- RbPt2Te3 in R-3m, element: Rb: a learned potential, harmonic, on a structure that the potential relaxed and DFT didn't ratio of the lowest phonon gap's upper edge to its lower (1 if there is no gap) by a learned potential 1.04, zero-point energy by a learned potential 22.0 meV per atom, vibrational entropy at 298 K by a learned potential 258.6 J/(mol K), mean frequency of Rb's vibrations by a learned potential 70 cm⁻¹, root-mean-square displacement of Rb along one axis at 298 K by a learned potential 0.155 Å
- Pt₄SrSi₄ in I422, element: Sr: PET-MAD, harmonic (on a structure that the potential relaxed and DFT didn't) ratio of the lowest phonon gap's upper edge to its lower (1 if there is no gap) by a learned potential 1.24, zero-point energy by a learned potential 35.0 meV per atom, vibrational entropy at 298 K by a learned potential 305.1 J/(mol K), harmonic heat capacity at 298 K by a learned potential 205.2 J/(mol K), mean frequency of Sr's vibrations by a learned potential 128 cm⁻¹, root-mean-square displacement of Sr along one axis at 298 K by a learned potential 0.090 Å
- BePt₂Mg in P4/mmm, element: Pt: a learned potential, harmonic, on a structure that the potential relaxed and DFT didn't ratio of the lowest phonon gap's upper edge to its lower (1 if there is no gap) by a learned potential 1.08, zero-point energy by a learned potential 42.3 meV per atom, vibrational entropy at 298 K by a learned potential 114.4 J/(mol K), mean frequency of Pt's vibrations by a learned potential 119 cm⁻¹, root-mean-square displacement of Pt along one axis at 298 K by a learned potential 0.064 Å
- Na5LiAl2F12 in R3: a learned potential, harmonic, on a structure that the potential relaxed and DFT didn't ratio of the lowest phonon gap's upper edge to its lower (1 if there is no gap) by a learned potential 1.17, zero-point energy by a learned potential 55.4 meV per atom, vibrational entropy at 298 K by a learned potential 460 J/(mol K)
- BeZnSe₂ in Cm: PET-MAD, harmonic (on a structure that the potential relaxed and DFT didn't) ratio of the lowest phonon gap's upper edge to its lower (1 if there is no gap) by a learned potential 1.69, zero-point energy by a learned potential 44.0 meV per atom, vibrational entropy at 298 K by a learned potential 113.6 J/(mol K), harmonic heat capacity at 298 K by a learned potential 87.2 J/(mol K)
- Sc₂YCeO₆ in Pmn2₁: PET-OMat, harmonic (on a structure that the potential relaxed and DFT didn't) ratio of the lowest phonon gap's upper edge to its lower (1 if there is no gap) by a learned potential 1, zero-point energy by a learned potential 56.3 meV per atom, vibrational entropy at 298 K by a learned potential 216 J/(mol K), harmonic heat capacity at 298 K by a learned potential 205 J/(mol K)
- rock-salt ScSe in Fm-3m: PET-OMAD, harmonic (on a structure that the potential relaxed and DFT didn't) ratio of the lowest phonon gap's upper edge to its lower (1 if there is no gap) by a learned potential 1, zero-point energy by a learned potential 31.7 meV per atom, vibrational entropy at 298 K by a learned potential 65.0 J/(mol K), harmonic heat capacity at 298 K by a learned potential 46.8 J/(mol K)
- Co₂MgCaH₆ in Fm3̄m, element: H: PET-OMat, harmonic (on a structure that the potential relaxed and DFT didn't) ratio of the lowest phonon gap's upper edge to its lower (1 if there is no gap) by a learned potential 1.77, zero-point energy by a learned potential 119.8 meV per atom, vibrational entropy at 298 K by a learned potential 132 J/(mol K), harmonic heat capacity at 298 K by a learned potential 135 J/(mol K), mean frequency of H's vibrations by a learned potential 944 cm⁻¹, root-mean-square displacement of H along one axis at 298 K by a learned potential 0.155 Å
- Al₃BeCa in I4mm: a learned potential, harmonic, on a structure that the potential relaxed and DFT didn't ratio of the lowest phonon gap's upper edge to its lower (1 if there is no gap) by a learned potential 1.11, zero-point energy by a learned potential 49.2 meV per atom, vibrational entropy at 298 K by a learned potential 115.5 J/(mol K)
- La8Ni4Al4I3 in P-6m2: PET-OMat, harmonic (on a structure that the potential relaxed and DFT didn't) ratio of the lowest phonon gap's upper edge to its lower (1 if there is no gap) by a learned potential 1.04, zero-point energy by a learned potential 23.1 meV per atom, vibrational entropy at 298 K by a learned potential 821 J/(mol K), harmonic heat capacity at 298 K by a learned potential 454 J/(mol K)
- Pb₃Cs₄F₁₀ in Pc: a learned potential, harmonic, on a structure that the potential relaxed and DFT didn't ratio of the lowest phonon gap's upper edge to its lower (1 if there is no gap) by a learned potential 1, zero-point energy by a learned potential 25.2 meV per atom, vibrational entropy at 298 K by a learned potential 734 J/(mol K)
- Hg₃Li₅ in P6₃/mcm: a learned potential, harmonic, on a structure that the potential relaxed and DFT didn't ratio of the lowest phonon gap's upper edge to its lower (1 if there is no gap) by a learned potential 2.98, zero-point energy by a learned potential 35.7 meV per atom, vibrational entropy at 298 K by a learned potential 289.6 J/(mol K)
- TlSrI3 in R3c: a learned potential, harmonic, on a structure that the potential relaxed and DFT didn't ratio of the lowest phonon gap's upper edge to its lower (1 if there is no gap) by a learned potential 1.14, zero-point energy by a learned potential 12.2 meV per atom, vibrational entropy at 298 K by a learned potential 294.0 J/(mol K)
- zinc carbodiimide (ZnCN2) in C2/c: a learned potential, harmonic, on a structure that the potential relaxed and DFT didn't ratio of the lowest phonon gap's upper edge to its lower (1 if there is no gap) by a learned potential 1.08, zero-point energy by a learned potential 105.4 meV per atom, vibrational entropy at 298 K by a learned potential 74.0 J/(mol K)
- CuLa₂KTeS₃ in Cmcm, element: Cu: a learned potential, harmonic, on a structure that the potential relaxed and DFT didn't ratio of the lowest phonon gap's upper edge to its lower (1 if there is no gap) by a learned potential 1.06, zero-point energy by a learned potential 27.0 meV per atom, vibrational entropy at 298 K by a learned potential 308.8 J/(mol K), mean frequency of Cu's vibrations by a learned potential 95 cm⁻¹, root-mean-square displacement of Cu along one axis at 298 K by a learned potential 0.145 Å
- YBrCl4 in P21, element: Br: PET-MAD, harmonic (on a structure that the potential relaxed and DFT didn't) ratio of the lowest phonon gap's upper edge to its lower (1 if there is no gap) by a learned potential 1, zero-point energy by a learned potential 29.1 meV per atom, vibrational entropy at 298 K by a learned potential 223.8 J/(mol K), harmonic heat capacity at 298 K by a learned potential 141.0 J/(mol K), mean frequency of Br's vibrations by a learned potential 94 cm⁻¹
- Ni₃Zr₃Sb₄ in I4̄3d, element: Sb: a learned potential, harmonic, on a structure that the potential relaxed and DFT didn't ratio of the lowest phonon gap's upper edge to its lower (1 if there is no gap) by a learned potential 1.04, zero-point energy by a learned potential 30.9 meV per atom, vibrational entropy at 298 K by a learned potential 329 J/(mol K), mean frequency of Sb's vibrations by a learned potential 147 cm⁻¹, root-mean-square displacement of Sb along one axis at 298 K by a learned potential 0.067 Å
- LiAlF4 in P21/c: a learned potential, harmonic, on a structure that the potential relaxed and DFT didn't ratio of the lowest phonon gap's upper edge to its lower (1 if there is no gap) by a learned potential 1, zero-point energy by a learned potential 68.9 meV per atom, vibrational entropy at 298 K by a learned potential 101.4 J/(mol K)
- BeBaSi₃O₈ in P3, element: Ba: a learned potential, harmonic, on a structure that the potential relaxed and DFT didn't ratio of the lowest phonon gap's upper edge to its lower (1 if there is no gap) by a learned potential 1.08, zero-point energy by a learned potential 98.0 meV per atom, vibrational entropy at 298 K by a learned potential 203 J/(mol K), mean frequency of Ba's vibrations by a learned potential 90 cm⁻¹
- ordered Na₀.₆₂₅Li₀.₃₇₅NbO₃ in R3: a learned potential, harmonic, on a structure that the potential relaxed and DFT didn't ratio of the lowest phonon gap's upper edge to its lower (1 if there is no gap) by a learned potential 1.18, zero-point energy by a learned potential 66.2 meV per atom, vibrational entropy at 298 K by a learned potential 96.0 J/(mol K)
- Cs2B4O7 in Fdd2: a learned potential, harmonic, on a structure that the potential relaxed and DFT didn't ratio of the lowest phonon gap's upper edge to its lower (1 if there is no gap) by a learned potential 1.07, zero-point energy by a learned potential 110.7 meV per atom, vibrational entropy at 298 K by a learned potential 233 J/(mol K)
- Tl3CuSn2S6 in P63: a learned potential, harmonic, on a structure that the potential relaxed and DFT didn't ratio of the lowest phonon gap's upper edge to its lower (1 if there is no gap) by a learned potential 1.13, zero-point energy by a learned potential 29.0 meV per atom, vibrational entropy at 298 K by a learned potential 474 J/(mol K)
- In₃TlAu₃La in Pmm2, element: La: a learned potential, harmonic, on a structure that the potential relaxed and DFT didn't ratio of the lowest phonon gap's upper edge to its lower (1 if there is no gap) by a learned potential 1, zero-point energy by a learned potential 17.6 meV per atom, vibrational entropy at 298 K by a learned potential 384.0 J/(mol K), mean frequency of La's vibrations by a learned potential 70 cm⁻¹, root-mean-square displacement of La along one axis at 298 K by a learned potential 0.115 Å
- SnPbNiSr in Cmcm: PET-MAD, harmonic (on a structure that the potential relaxed and DFT didn't) ratio of the lowest phonon gap's upper edge to its lower (1 if there is no gap) by a learned potential 1.15, zero-point energy by a learned potential 20.2 meV per atom, vibrational entropy at 298 K by a learned potential 180.0 J/(mol K), harmonic heat capacity at 298 K by a learned potential 97.2 J/(mol K)
- Ba₂TeBr₂ in P3̄m1, element: Ba: PET-MAD, harmonic (on a structure that the potential relaxed and DFT didn't) ratio of the lowest phonon gap's upper edge to its lower (1 if there is no gap) by a learned potential 1, zero-point energy by a learned potential 15.4 meV per atom, vibrational entropy at 298 K by a learned potential 249.0 J/(mol K), harmonic heat capacity at 298 K by a learned potential 123.0 J/(mol K), mean frequency of Ba's vibrations by a learned potential 77 cm⁻¹, root-mean-square displacement of Ba along one axis at 298 K by a learned potential 0.129 Å
- Tc3Al in P63/mmc: a learned potential, harmonic, on a structure that the potential relaxed and DFT didn't ratio of the lowest phonon gap's upper edge to its lower (1 if there is no gap) by a learned potential 1, zero-point energy by a learned potential 34.1 meV per atom, vibrational entropy at 298 K by a learned potential 124.0 J/(mol K)
- ordered Ba₀.₅Sr₀.₅AuSb in P6̄m2: PET-MAD, harmonic, on a structure that the potential relaxed and DFT didn't ratio of the lowest phonon gap's upper edge to its lower (1 if there is no gap) by a learned potential 1.12, zero-point energy by a learned potential 16.6 meV per atom, vibrational entropy at 298 K by a learned potential 146.1 J/(mol K)
- copper silver sulfide (AgCuS) in Cmcm, element: Cu: PET-OMAD, harmonic (on a structure that the potential relaxed and DFT didn't) ratio of the lowest phonon gap's upper edge to its lower (1 if there is no gap) by a learned potential 1.26, zero-point energy by a learned potential 30.3 meV per atom, vibrational entropy at 298 K by a learned potential 116.1 J/(mol K), harmonic heat capacity at 298 K by a learned potential 69.6 J/(mol K), mean frequency of Cu's vibrations by a learned potential 135 cm⁻¹, root-mean-square displacement of Cu along one axis at 298 K by a learned potential 0.129 Å
- MgHfGe in Pnma, element: Ge: a learned potential, harmonic, on a structure that the potential relaxed and DFT didn't ratio of the lowest phonon gap's upper edge to its lower (1 if there is no gap) by a learned potential 1.2, zero-point energy by a learned potential 34.0 meV per atom, vibrational entropy at 298 K by a learned potential 96.0 J/(mol K), mean frequency of Ge's vibrations by a learned potential 172 cm⁻¹, root-mean-square displacement of Ge along one axis at 298 K by a learned potential 0.075 Å
- B1 cadmium(II) telluride (CdTe), element: Te: PET-MAD, harmonic (on a structure that the potential relaxed and DFT didn't) ratio of the lowest phonon gap's upper edge to its lower (1 if there is no gap) by a learned potential 1, zero-point energy by a learned potential 13.9 meV per atom, vibrational entropy at 298 K by a learned potential 105.2 J/(mol K), harmonic heat capacity at 298 K by a learned potential 49.2 J/(mol K), mean frequency of Te's vibrations by a learned potential 81 cm⁻¹, root-mean-square displacement of Te along one axis at 298 K by a learned potential 0.128 Å; vs experiment: CdTe (F-43m): standard entropy = 100.4 J/(mol K) (298 K), heat capacity = 50.2 J/(mol K) (298 K, experimental value from handbooks)
- Li₄BN₅ in P4/mmm: PET-MAD, harmonic (on a structure that the potential relaxed and DFT didn't) ratio of the lowest phonon gap's upper edge to its lower (1 if there is no gap) by a learned potential 1.55, zero-point energy by a learned potential 98.4 meV per atom, vibrational entropy at 298 K by a learned potential 154 J/(mol K), harmonic heat capacity at 298 K by a learned potential 166 J/(mol K)
- NaNbO2 in P-6m2: PET-MAD, harmonic (on a structure that the potential relaxed and DFT didn't) ratio of the lowest phonon gap's upper edge to its lower (1 if there is no gap) by a learned potential 1.27, zero-point energy by a learned potential 63.9 meV per atom, vibrational entropy at 298 K by a learned potential 70.0 J/(mol K), harmonic heat capacity at 298 K by a learned potential 78.4 J/(mol K)